First-principles data

Ga₃P₂Sb (I4̄m2); r2SCAN+rVV10; calculated bandgap: 0.80 eV; vs observed: Ga3P2Sb (alloy, F-43m): band gap 1.7 eV (film, spectroscopic ellipsometry)